First-principles data

When K2Dy4Cu4S9 (C2/m) is calculated with hybrid DFT (HSE06) (remark: 4f levels left out), the calculated band gap is 1.78 eV.
When AuRuTi4 (P4/mmm) is calculated with AM05, the density of states within about 0.2 eV of the Fermi level is 0.611 states/eV per atom.
When O6Pd2Te (P4_2/mnm) is calculated with DFT (r2SCAN), the resistivity times mean free path along worst axis is 80.8 ×10⁻¹⁶ Ω m².
We ran DFT (r2SCAN) on Ta3TiV8 (P3m1) and found that its formation energy is -0.08 eV/atom.
When BaCrCsO4 (P2_1/m) is calculated with r2SCAN+U, the magnetisation is 0.079 T.
We ran DFT (r2SCAN) on NbVW6 (P4/mmm) and found that its unscreened plasma energy of free electrons is 6.95 eV, its lowest plasmon is 15.50 eV, its plasmonic quality −ε1/ε2 at 633 nm is 0.10, its sunlight absorbed by an opaque piece is 37 %, its daylight through a 10 nm film is 20 % and its width of hyperbolic range is 0.00 eV.
We ran r2SCAN+rVV10 on an IrO2 (101)/monoclinic ZrO2 (110) stack (remark: this method failed a lab check: work of separation) and found that its work of separation is 1.61 J/m².
When N8Na4Pa3Ta (R-3m) is calculated with r2SCAN shifted to the HSE06 gap, the refractive index at 589 nm (across c) is 2.79 and the refractive index at 589 nm (along c) is 2.23.
When CeNiV2O8 (P-3m1) is calculated with r2SCAN+U, the volume is 13.9 Å³/atom.
We ran SevenNet-0 (machine-learned potential) on Ba2Fe3O9Sr (P-3m1) (+1.5% shear strain between [11-20] and [1-100]) and found that its energy relative to the unstrained cell is 0.390 meV/atom and its shear stress is 0.752 GPa.
When Ag2Br3Fr (Cmcm) is calculated with r2SCAN+rVV10, the mean Bader basin volume (Fr) is 44.0 Å³, the mean Bader basin volume (Ag) is 22.3 Å³ and the mean Bader basin volume (Br) is 36.3 Å³.
When perovskite O3ScSm is calculated with vdW-DF-cx, the lattice constant a is 5.760 Å, the lattice constant b is 7.930 Å and the lattice constant c is 5.495 Å. As measured, it has a = 5.758, b = 7.975, c = 5.531 Å (diffraction, on the paper's own axes).
We ran hybrid DFT (HSE06) on Au2Cu8Ge (C2/m) and found that its calculated band gap is 0.00 eV.
We ran DFT (r2SCAN) on In5Zn2Zr4 (P2/m) and found that its field gradient Vzz (Zn) is -1.51 ×10²¹ V/m², its field gradient's asymmetry (Zn) is 0.59, its quadrupole coupling size (Zn) is 4.46 MHz and its highest NQR line (Zn) is 1.26 MHz.
We ran DFT (r2SCAN) on Ba2La2Cu2Ti2O11 (P4/mmm) and found that its bulk modulus is 146 GPa.
When magnesium on the yttrium site (Mg_Y) in O6ScY3 (Ia-3) is calculated with r2SCAN with HSE06 band edges (remark: further charges may be stable), the emission width at 300 K (electron capture at charge 0) is 0.65 eV.
We ran DFT (r2SCAN) on Li5Ta6Se12 (Cm) (remark: the magnetic order is undecided) and found that its magnetic moment is 0.04 μB/atom.
When Au3Co2Hf3 (P-62m) is calculated with DFT (r2SCAN), the magnetic moment is 0.00 μB/atom.
When AuPtTi (P4/nmm) is calculated with hybrid DFT (HSE06), the lowest optical phonon at the zone centre (negative if imaginary) is 66.61 cm⁻¹.
We ran r2SCAN shifted to the HSE06 gap with spin–orbit coupling on BaBiLiS3 (P2_1/m) and found that its refractive index at long wavelengths is 2.73, its electronic permittivity is 7.44, its refractive index at 589 nm is 3.19, its birefringence at long wavelengths is 0.143, its birefringence at 589 nm is 0.298 and its onset of direct absorption at 1 per μm is 1.96 eV.
We ran r2SCAN with HSE06 band edges on Ca on Al's site in Ca3Al2P4 (C2/c) (in the growth that favours it most) (remark: further charges may be stable) and found that its formation energy with Fermi level at valence band top (charge +1) is 2.76 eV, its formation energy with Fermi level at valence band top (charge 0) is 2.12 eV and its formation energy with Fermi level at valence band top (charge -1) is 2.27 eV.
When Mg2Ga2Te2S3 (P-3m1) is calculated with r2SCAN+rVV10, the volume is 23.9 Å³/atom.
We ran r2SCAN with HSE06 band edges on Li on Ca's site in CaGa2O4 (P21/c) (site 4e at 0.46 0.24 0.15, in the growth that favours it most) and found that its formation energy with Fermi level at valence band top (charge +3) is 1.26 eV, its formation energy with Fermi level at valence band top (charge +2) is 1.43 eV, its formation energy with Fermi level at valence band top (charge 0) is 2.80 eV and its formation energy with Fermi level at valence band top (charge -1) is 4.05 eV.
We ran revTPSS on BH4Na (P4_2/nmc) and found that its calculated band gap is 6.85 eV.
We ran DFT (r2SCAN) on Cu3F4H2O2 (P2_1/c) and found that its rms displacement along one axis at 298 K (Cu) is 0.089 Å, its rms displacement along one axis at 298 K (O) is 0.090 Å, its rms displacement along one axis at 298 K (H) is 0.147 Å and its rms displacement along one axis at 298 K (F) is 0.117 Å.
We ran hybrid DFT (HSE06) on La2NaO6W (P2_1/c) and found that its sizes of the largest moments within atomic spheres (W) is 0.40 μB.
We ran r2SCAN+rVV10 on GaNaSeTe (Cc) and found that its energy above hull is 16 meV/atom, its cohesive energy is 3.18 eV/atom, its density is 4.33 g/cm³ and its formation energy with spin-orbit coupling is -0.837 eV/atom.
When FePt4 (I4/m) is calculated with r2SCAN with spin–orbit coupling, the magnetic anisotropy constant is 5.65 MJ/m³, the magnetic anisotropy energy is 2.6 meV per magnetic atom, the magnetic anisotropy field is 19 T, the magnetic hardness parameter is 3.54, the bound on the energy product is 113 kJ/m³ and the spin magnetisation is 0.75 T.
We ran DFT (PBEsol) on Ta3W2Co (P4/mmm) (on the lattice of Ta3W2Mo) and found that its density of states within about 0.2 eV of the Fermi level is 0.866 states/eV per atom.
When NaAmO2(CO3) (P63/mmc) is calculated with DFT (r2SCAN), the magnetic moment is 0.50 μB/atom.
We ran DFT (PBEsol) on Cd3SnS2Se2 (Cmmm) (on the lattice of Pb3SnS2Se2) and found that its lowest optical phonon at the zone centre (negative if imaginary) is -111.6 cm⁻¹.
When AlS8Ti4 (F-43m) is calculated with DFT (r2SCAN), the log moment slope with log volume is 1.05 and the hydrostatic bulk modulus is 70.9 GPa.